First-principles data

## tetragonal BeZnGe2As4 (space group No. 82), at 600 K
r2SCAN results
frequency below which phonons contribute 50% of κL: 52 cm-1
frequency below which phonons contribute 90% of κL: 106 cm-1

## rhombohedral Cu3TeS3F (space group No. 160)
r2SCAN results
refractive index n⊥ for polarisation normal to c: 3.308
refractive index nc (E ∥ c): 2.643

## TiO2-II (space group Pbcn), Si on Ti's site
r2SCAN with HSE06 band edges results
no. of unpaired e⁻ (charge +2): 0.00
no. of unpaired e⁻ (charge +1): 1
no. of unpaired e⁻ (charge 0): 0.00

## hexagonal Cu3Ta7O19 (space group No. 176)
r2SCAN results
cohesive energy Ec including the spin-orbit interaction: 6.74 eV/atom

## Mg0.378Zn0.622Se (space group F-43m), random alloy
HSE06 results
calculated band gap: 2.85 eV

## orthorhombic CaLaIrCu (space group No. 38)
r2SCAN results
electric field gradient Vzz at Cu: -6.65 ×10²¹ V/m²
copper electric field gradient (EFG) asymmetry parameter: 0.36
absolute value of the nuclear quadrupole coupling constant of copper: 35.4 MHz
highest NQR transition frequency for Cu: 18.1 MHz

## orthorhombic BaBeNH3 (space group No. 62)
r2SCAN results
net magnetic moment μ: 0.00 μB per atom

## BiReO4 (space group Cmcm)
r2SCAN results
plasma energy ħω_p: 3.70 eV
r.m.s. Fermi speed: 6.55 ×10⁵ m/s
ρ·λ: 23.8 ×10⁻¹⁶ Ω m²
minimum plasma frequency: 0.66 eV
highest plasma frequency ωp in any direction: 4.96 eV
ρλ product along the best axis: 13.8 ×10⁻¹⁶ Ω m²

## monoclinic LaPd8P2 (space group No. 12)
r2SCAN results
free-carrier plasma energy without interband screening: 3.32 eV
lowest principal unscreened plasma frequency: 2.93 eV
lowest plasmon energy: 21.56 eV
−ε1/ε2 at 633 nm: 0.27
solar absorptance of an opaque sample: 40 %
visible light transmittance of a 10 nm film: 26 %

## monoclinic C13H13OP (space group No. 7)
r2SCAN+rVV10 results
B/G ratio: 2.60
longitudinal elastic wave velocity (vl): 3.74 km/s
transverse acoustic velocity: 1.89 km/s
average speed of sound: 2.12 km/s
Debye characteristic temperature: 299 K
minimum lattice thermal conductivity: 0.94 W m-1 K-1

## monoclinic Tl2Cr2TeSe6 (space group No. 12)
r2SCAN+rVV10 results
electric field gradient Vzz at Te: -1.04 ×10²¹ V/m²
tellurium electric field gradient (EFG) asymmetry parameter: 0.25

## monoclinic Na2Nb3Cl9 (space group No. 12)
r2SCAN results
convex hull distance ΔE_hull: 4 meV per atom
cohesive energy: 4.06 eV/atom
calculated density: 3.24 g/cm³

## film of L10 MnPt(001) on cubic BaZrO3(100)
r2SCAN+rVV10 with HSE06 band edges results
remark: this method failed a lab check: a barrier's change between two metals on one substrate
φBn: 0.626 eV
φBp: 4.05 eV

## monoclinic PdInSn2 (space group No. 11)
r2SCAN results
width of the energy range where the principal components of Re ε differ in sign: 0.00 eV
average imaginary part of the interband relative permittivity (800–2500 nm): 59

## monoclinic Ba2CuPO (space group No. 11), at 300 K
r2SCAN results
lattice heat conductivity: 2.6 W m-1 K-1
monoisotopic lattice thermal conductivity: 2.6 W m-1 K-1
κL at 100 nm grain size: 1.7 W m-1 K-1
lattice heat diffusivity: 1.6 mm²/s
isochoric volumetric heat capacity: 1.65 MJ/(m³ K)
heat-capacity-weighted anharmonic linewidth (% of frequency): 4.4

## Cu2Ge (space group P-62m)
r2SCAN results
absorption cross section per unit volume of a small sphere in water from 400 to 700 nm: 13 μm²/μm³
absorption cross section per unit volume of a small sphere in water from 700 to 1350 nm: 4.7 μm²/μm³

## tetragonal LiSr2AgO4 (space group No. 123)
vdW-DF2 results
CBM effective mass: 1.01 m0

## bilayer Sb2Se3
r2SCAN+rVV10 results
remark: this method failed a lab check: work of separation
work of adhesion: 0.307 J/m2

## Ni substituting for Co at the sevenfold-coordinated CoSi2(001)/Si(001) interface, 1.69×10¹⁴ per cm²
r2SCAN results
remark: the contact is strongly strained; an idealized interface; this method failed its lab check
ΔE_seg (CoSi2 bulk → interface): -0.18 eV

## rhombohedral Mg3Mo2O8F2 (space group No. 166)
r2SCAN+rVV10 results
calculated band gap: 4.31 eV

## monoclinic PuS2I2 (space group No. 12)
r2SCAN+rVV10 results
CBM effective mass: 41.00 m0

## titanium aluminium carbide 312 MAX phase
r2SCAN+SOC results
remark: The undoped crystal's own electrons and holes change the coefficient by 10 μV/K or more up to 10²¹ per cm³ at 300 K, up to 10²¹ at 600 K and up to 10²¹ at 900 K, and the second set's often at heavier doping and lower temperature too. Those values hang on the overlap, and on giving electrons and holes the same relaxation time. r2SCAN can close a real gap. HSE06 gives these bands no gap
intrinsic conductivity per unit relaxation time (σ/τ) at room temperature: 220 ×10¹⁸ per Ω m s
intrinsic conductivity per unit relaxation time (σ/τ) at T = 600 K: 230 ×10¹⁸ per Ω m s
intrinsic conductivity per unit relaxation time (σ/τ) at T = 900 K: 230 ×10¹⁸ per Ω m s

## V3Rh (space group Cmcm)
r2SCAN results
V/N: 13.2 Å3/atom
expt.: V3Rh (Pm-3n): volume 13.54 Å³/atom (diffraction)

## ZrS5 (space group Cmcm)
rev-vdW-DF2 results
E_form: -0.76 eV/atom

## orthorhombic Co9GaB8 (space group No. 63), no spin
r2SCAN results
V/N: 8.2 Å3/atom

## orthorhombic CdHg3PbSe5 (space group No. 44)
r2SCAN results
calculated density: 6.965 g/cm³
⟨dNN⟩: 2.707 angstrom
a: 4.439 angstrom
lattice parameter b: 4.440 angstrom
lattice parameter c: 31.84 angstrom
average of the 4 shortest interatomic distances from the Pb site: 2.944 angstrom

## tetragonal Sr4SeS3 (space group No. 123)
r2SCAN+rVV10 results
constant-volume specific heat (Cv, 298 K): 0.361 kJ/(kg K)

## rhombohedral Mg2Au4AlSn (space group No. 166)
r2SCAN results
rigidity modulus: 14.2 GPa
elastic modulus: 40.5 GPa
Poisson ratio: 0.43
calculated density: 11.3 g/cm³
modulus of hydrostatic compression: 90.0 GPa
elastic anisotropy index Aᵁ: 10

## monoclinic W2OF8 (space group No. 12), +3.6% biaxial strain in the (001) plane, other dimensions held
r2SCAN+rVV10 results
remark: doubtful: two programs disagree under rVV10
shortest F–neighbor distance in the first coordination shell: 1.833 angstrom

## monoclinic Sr3Mg2As4 (space group No. 12)
r2SCAN+rVV10 results
elastic constant C44: 34.4 GPa
elastic constant C55: 32.2 GPa
elastic constant C66: 28.0 GPa
elastic constant C15: 1.7 GPa
elastic constant C25: -4.8 GPa
elastic constant C35: 9.2 GPa

## monoclinic gallium antimonate (GaSbO4) (space group No. 14)
r2SCAN results
Ga RMS displacement per axis at 298 K: 0.062 angstrom
Sb RMS displacement per axis at 298 K: 0.049 angstrom
O RMS displacement per axis at 298 K: 0.070 angstrom

## trigonal EuCrPoO6 (space group No. 163), 151Eu Mössbauer spectrum
r2SCAN results
Eu isomer shift relative to EuF3: -1.3 mm/s